DFT results

| Formula | Symmetry | Functional | Remark | Result | measured |
|---|---|---|---|---|---|
| As2 Pt1 Rb2 | Cmcm, #63 | hybrid DFT (HSE06) | - | electronic permittivity 6.93; refractive index 2.63; birefringence 0.674; reflectance below the gap 0.202; electronic polarisability 23.7 Å³ per formula unit | - |
| N1 Nb1 O3 Ti1 | C2/m, #12 | r2SCAN+U | - | electronic permittivity 6.49; lowest optical vibration at Γ 88 cm⁻¹; highest vibration at Γ, with the longitudinal shift 941 cm⁻¹ | - |
| Cd2ZnSe2S | Cmc21 | r2SCAN and r2SCAN+rVV10 | - | electronic permittivity 6.06; ionic permittivity 3.34; refractive index 2.46; birefringence 0.018; reflectance below the gap 0.178; electronic polarisability 22.5 Å³ per formula unit | - |
| lacunar spinel GeV4S8 | - | r2SCAN+U and PBEsol+U | - | electronic permittivity 12.3; ionic permittivity 2.01; refractive index 3.51; birefringence 0.137; reflectance below the gap 0.310; electronic polarisability 45.6 Å³ per formula unit | electronic permittivity 12.6 (cubic lacunar spinel, single crystal, 100 K, infrared reflectivity) |
| Ba3 Ir1 O6 Y1 | R-3c, #167 | DFT (r2SCAN) | - | electronic permittivity 4.81; ionic permittivity 10.2; refractive index 2.19; birefringence 0.162; reflectance below the gap 0.140; electronic polarisability 23.7 Å³ per formula unit | - |
| In1 O6 Os1 Sr2 | P21/c, #14 | hybrid DFT (HSE06) | - | electronic permittivity 4.59; refractive index 2.14; birefringence 0.010; reflectance below the gap 0.132; electronic polarisability 17.1 Å³ per formula unit | - |
| F6 Hf1 K2 | Fm-3m, #225 | DFT (r2SCAN) | has imaginary modes | electronic permittivity 1.98; refractive index 1.41; birefringence 0.000; reflectance below the gap 0.028; electronic polarisability 9.01 Å³ per formula unit; highest polar longitudinal frequency 562 cm-1 | F6 Hf1 K2 (monoclinic, C2/c): refractive index 1.449 (single crystal, least principal value) |
| α-ZnCl2 | - | r2SCAN and r2SCAN+rVV10 | - | electronic permittivity 3.00; ionic permittivity 2.24; refractive index 1.73; birefringence 0.033; reflectance below the gap 0.072; electronic polarisability 6.87 Å³ per formula unit | refractive index 1.687 (α, at 589 nm, lower of two principal indices) |
| Ag3 As2 Fe1 O8 | C2/m, #12 | r2SCAN+U and HSE06 | has imaginary modes | electronic permittivity 4.14; refractive index 2.03; birefringence 0.034; reflectance below the gap 0.116; electronic polarisability 21.9 Å³ per formula unit; highest polar longitudinal frequency 884 cm-1 | - |
| Ba1 Mn1 O3 | P63mc, #186 | revPBE | - | electronic permittivity 5.45 | - |
| V6O5F19 | Cm | r2SCAN+U+rVV10 and HSE06 | - | electronic permittivity 2.96; ionic permittivity 12.3; refractive index 1.72; birefringence 0.075; reflectance below the gap 0.070; electronic polarisability 33.6 Å³ per formula unit | - |
| In1 Nb1 O6 Sr2 | P21/c, #14 | RPBE | - | electronic permittivity 4.74 | - |